Calculated properties

Compound & Space group & Case & measured & Theory & Remark & Result \\
\hline
HfTi3Fe4Sb4 & I-42m & - & - & r2SCAN & - & calculated energy gap 0.00 eV \\
HfIr3(110) (Pm-3m)/CaP(10-10) (P-62m) stack & - & - & - & r2SCAN+rVV10 & - & shortest film–substrate distance 2.30 Å; dipole-induced potential shift at the interface 1.86 eV \\
Cu3Pt3Se8 & R-3m & - & - & r2SCAN & - & number of electrons in occupied 3d states per Cu atom 9.7; mean energy of the filled copper 3d states measured from the Fermi level -2.40 eV; number of electrons in occupied 5d states per Pt atom 8.4; mean energy of the filled platinum 5d states measured from the Fermi level -4.23 eV; number of electrons in occupied 4p states per Se atom 4.5; mean energy of the filled selenium 4p states measured from the Fermi level -3.73 eV \\
CdCu2SiSe2S2 & #5 & point defect P_Si, at the defect's most favorable μ limit & - & r2SCAN with HSE06 band edges & - & formation energy at the VBM for charge state +1 1.07 eV; formation energy at the VBM for charge state 0 2.50 eV; formation energy at the VBM for charge state -1 4.09 eV; formation energy at the VBM for charge state -2 6.36 eV \\
CaTiO3(001) (orthorhombic perovskite type) covered by Cr(110) & - & - & - & r2SCAN+rVV10 & this method failed a lab check: a work of adhesion's change between two substrates & work of separation (WoS) 2.11 J/m^2; work of adhesion (capped at twice the metal surface energy) 2.11 J/m^2; contact angle 109 degrees \\
Ti6InGa2 & P42/mnm & - & - & r2SCAN & - & Drude plasma frequency 1.68 eV; square root of the mean-square Fermi velocity 2.19 ×10⁵ m/s; product of electrical resistivity ρ and carrier mean free path λ 39.8 ×10⁻¹⁶ Ω m²; plasma frequency along the direction where it is lowest 1.23 eV; highest plasma frequency ωp in any direction 2.33 eV; ρλ product along the best axis 20.9 ×10⁻¹⁶ Ω m² \\
NaV3O7 & C2 & (001) surface & - & r2SCAN & - & specific surface energy 0.89 J/m^2 \\
3R-WS2 & #160 & - & volume = 17.74 Å³/atom (diffraction) & PET-OMat-S+D3(BJ) (machine-learned potential) & - & cell volume per atom 17.6 Å³/atom \\
SnIn9Mg2 & #123 & - & - & r2SCAN & - & number of electrons in occupied 5s states per In atom 1.3; mean energy of the filled indium 5s states measured from the Fermi level -4.77 eV; number of electrons in occupied 5p states per In atom 2.0; mean energy of the filled indium 5p states measured from the Fermi level -3.53 eV; number of electrons in occupied 5s states per Sn atom 1.6; mean energy of the filled tin 5s states measured from the Fermi level -6.38 eV \\
Al2Mg3 & #65 & - & - & r2SCAN & - & mean atoms-in-molecules (AIM) basin volume for Mg 11.8 Å³; mean atoms-in-molecules (AIM) basin volume for Al 32.4 Å³ \\
Ag14InBi & P4/mmm & - & - & r2SCAN & - & resistivity × MFP, worst axis 16.0 ×10⁻¹⁶ Ω m² \\
Mn3IrSi & P213 & (001) surface, 12.5 Å film & - & PBEsol+DMFT & - & maximum long-time d-shell magnetic moment in the paramagnetic phase 3.725 μ_B; largest unscreened (instantaneous) d-shell local moment 3.843 μ_B \\
Cs2SiTe4 & C2/m & - & - & r2SCAN+rVV10 & - & energy above the convex hull 0.0 meV atom⁻¹; cohesive energy per atom 3.09 eV/atom; ρ 4.44 g cm⁻³; DFT+SOC formation energy -0.749 eV/atom \\
Zn4OTe3 & P-43m & - & - & HSE06 & - & calculated direct band gap 0.30 eV \\
YPdTl & P-62m & - & - & r2SCAN & - & resistivity × MFP, worst axis 31.0 ×10⁻¹⁶ Ω m² \\
GaAgLa2Te5 & #36 & - & - & r2SCAN+rVV10 & - & C44 19.0 GPa; C55 19.8 GPa; C66 21.8 GPa \\